Crystal, Space group, Case, Functional, Remark, Static permittivity, experimental value
rhombohedral Ba₂BN₂I, "R3̄m, rhombohedral", -, PBEsol, -, 9.0, -
monoclinic scandium sesquioxide, -, "ε_[001] = +0.75%, uniaxial", PBEsol, -, 24.8, unstrained Sc2O3 (Ia-3): static permittivity = 14
triclinic Bi₅SbWO₁₂, "P1, triclinic", ε_biax = +1.5% in the (010) plane, r2SCAN, -, 39.3, -
tetragonal ordered Hg₀.₅Zn₀.₅S, "I4̄2d, tetragonal", -, PBEsol, doubtful, 15.3, -
ilmenite-type magnesium titanium trioxide, -, -, r2SCAN, -, 18.0, "static permittivity = 16.5 (ceramic, at microwave frequency, slow cooled)"
monoclinic SrAs₂O₆, "C2/m, monoclinic", cell parameters taken from SrV₂O₆, r2SCAN+D3(BJ)-ATM, -, 15.0, -
rhombohedral CaV(CO₃)₂, "R3̄, rhombohedral", -, r2SCAN+U and HSE06, -, 6.8, -
cubic Rb₂SeCl₆, "Fm3̄m, cubic", -, r2SCAN, -, 7.5, -
KMgSbBr4Cl2, C2, -, PBEsol, -, 9.2, -
trigonal Sr₂CaSe₃, "P3̄m1, trigonal", -, SOGGA, -, 11.6, -
KSmP2S6, P21, -, r2SCAN, -, 8.2, -
triclinic Fe₃(SO₄)₂(OH)₅·2H₂O, "P1, triclinic", -, r2SCAN+U+rVV10 and HSE06, -, 8.4, -
cubic HfNiGe, "F4̄3m, cubic", -, r2SCAN, -, 22.1, -
orthorhombic LiMnP₃O₉, "P2₁2₁2₁, orthorhombic", -, r2SCAN+U and HSE06, -, 6.9, -
monoclinic SrPt₄As₆, "C2/c, monoclinic", -, r2SCAN, -, 25.7, -
monoclinic TeSe₃O₁₂, "P2, monoclinic", under +3% shear between [001] and [010], r2SCAN, -, 12.8, -
bixbyite diindium trioxide, "Ia3̄, cubic", -, PBE, -, 12.0, -
Ca2InAlO5, Cmc21, -, r2SCAN, -, 14.2, -
orthorhombic SrAlON, "Pca2₁, orthorhombic", -, r2SCAN, -, 12.8, -
FeTiO3, Cc, -, r2SCAN+U and HSE06, -, 25.0, -
rhombohedral RbCd₂BO₃Cl₂, "R32, rhombohedral", -, r2SCAN, -, 5.7, -
orthorhombic Ba₆ZrSe₅S₃, "Fmm2, orthorhombic", -, PBEsol, -, 14.7, -
tetragonal ordered Na₀.₅Li₀.₅ScSe₂, "I4̄, tetragonal", -, r2SCAN, -, 7.3, -
orthorhombic Ba₅Sb₄, "Cmce, orthorhombic", -, r2SCAN and r2SCAN+rVV10, -, 18.5, -
alpha-Ga₄GeO₈, -, -, r2SCAN, -, 10.1, -
CdZnO2, Pmn21, -, r2SCAN, -, 11.7, -
BaAgBSe3, C2/m, -, r2SCAN and r2SCAN+rVV10, has imaginary modes, 13.9, -
rhombohedral Hf₃Si₃N₈, "R3̄m, rhombohedral", -, PBEsol, -, 24.2, -
Cs2RhOCl5, Cmcm, -, r2SCAN+rVV10 and HSE06, -, 6.1, -
LiBSe2, I-42d, -, r2SCAN+D3(BJ), -, 7.8, -
cubic Be₃ZnSe₄, "P4̄3m, cubic", under 10 GPa pressure, r2SCAN, -, 7.5, -
orthorhombic EuLu₂O₄, "Pnma, orthorhombic", -, "r2SCAN, with HSE06's ε∞", -, 18.1, -